Simulation summary

BaNiO3 (barium nickelate) (P6_3mc) (+1% biaxial strain in the (0001) plane) was studied in DFT-PBEsol, where its lattice parameter along the a axis equals 5.643 Å, its unit cell dimension c equals 4.780 Å, its mass density equals 6.148 g cm⁻³, its ⟨dNN⟩ equals 2.061 Å, its minimum first-shell coordination distance d_min of O equals 1.867 Å and its distance from O to its farthest first-shell neighbor equals 1.871 Å. In the lab, unstrained BaNiO3 (P63mc) shows a = 5.631, c = 4.808 Å (diffraction).

Within optB86b-vdW, Ba2BiInS5 (Cmc21) is found to have a lattice parameter along the a axis of 4.175 Å, a cell parameter along the b axis of 18.276 Å and a unit cell dimension c of 12.756 Å. In the lab, it shows a = 4.253, b = 18.252, c = 12.685 Å (293 K, diffraction, on the paper's own axes).

Within rev-vdW-DF2, ZrMo2O8 (P-3m1) (-1% uniaxial strain along [11-20]) is found to have a lattice parameter along the a axis of 5.925 Å, a unit cell dimension c of 5.890 Å, a mass density of 3.839 g cm⁻³, a ⟨dNN⟩ of 1.793 Å, a minimum first-shell coordination distance d_min of Mo of 1.715 Å and a distance from Mo to its farthest first-shell neighbor of 1.799 Å. Experimentally, unstrained ZrMo2O8 (phase not stated) has a density of 3.9 g/cm³.

Within DFT-PBEsol, the Mo-Co-Al compound MoCo3Al2 (P4/mmm) is found to have a lattice parameter along the a axis of 2.729 Å, a unit cell dimension c of 9.373 Å, a mass density of 7.774 g cm⁻³, a ⟨dNN⟩ of 2.455 Å and a Co–neighbour distance averaged over the 13 closest atoms of 2.595 Å.

Within r2SCAN+D3(BJ), tantalum tin sulfide (TaSnS4) (P2_1/m) is found to have a lattice parameter along the a axis of 5.868 Å, a cell parameter along the b axis of 3.505 Å, a unit cell dimension c of 12.44 Å, a mass density of 5.553 g cm⁻³, a ⟨dNN⟩ of 2.496 Å and an angle β between the conventional lattice vectors a and c of 90.44 °.

Within DFT (r2SCAN), rubidium copper thallium fluoride (Rb2CuTlF6) (Fm-3m) is found to have a lattice parameter along the a axis of 8.697 Å, a mass density of 5.581 g cm⁻³ and a ⟨dNN⟩ of 2.256 Å.

Within SCAN, demicheleite-(I) (bismuth sulfoiodide) is found to have a lattice parameter along the a axis of 8.680 Å, a cell parameter along the b axis of 4.167 Å and a unit cell dimension c of 10.655 Å. When it is measured, a = 8.513, b = 4.176, c = 10.262 Å (powder X-ray diffraction, on the paper's own axes).

Within DFT (r2SCAN), Hf_Nb in niobium nitride (Nb4N5) (I4/m) (1 in 16) is found to have a lattice parameter along the a axis of 6.906 Å, a unit cell dimension c of 4.278 Å, a mean dopant–neighbour distance over the 6 closest atoms of 2.173 Å and a lattice volume change on a per-atom basis of 0.731 %.

Within DFT-PBE, CaZn2N2 (P-3m1) is found to have a lattice parameter along the a axis of 3.472 Å and a unit cell dimension c of 6.043 Å. Experiment gives CaZn2N2 (P-3m1) a = 3.464, c = 6.01 Å (powder X-ray diffraction).

Within r2SCAN0, B20 RuGe (P2_13) is found to have a lattice parameter along the a axis of 4.805 Å. Experimentally, RuGe (P213) has a = 4.846 Å (FeSi type, x-ray diffraction).

the W-Co-Ni compound W2Co3Ni3 (R32) (+2.25% biaxial strain in the (0001) plane) was studied in DFT (r2SCAN), where its lattice parameter along the a axis equals 6.851 Å, its unit cell dimension c equals 7.033 Å, its mass density equals 12.56 g cm⁻³, its ⟨dNN⟩ equals 2.379 Å, its minimum first-shell coordination distance d_min of Co equals 2.326 Å and its distance from Co to its farthest first-shell neighbor equals 2.569 Å.

SnTe2 (Pa-3) (+3% biaxial strain in the (111) plane) was studied in DFT (r2SCAN), where its lattice parameter along the a axis equals 7.638 Å, its mass density equals 5.597 g cm⁻³, its ⟨dNN⟩ equals 2.921 Å, its minimum first-shell coordination distance d_min of Sn equals 3.196 Å, its distance from Sn to its farthest first-shell neighbor equals 3.273 Å and its perpendicular strain ε⊥ along the (111) normal equals -4.756 %.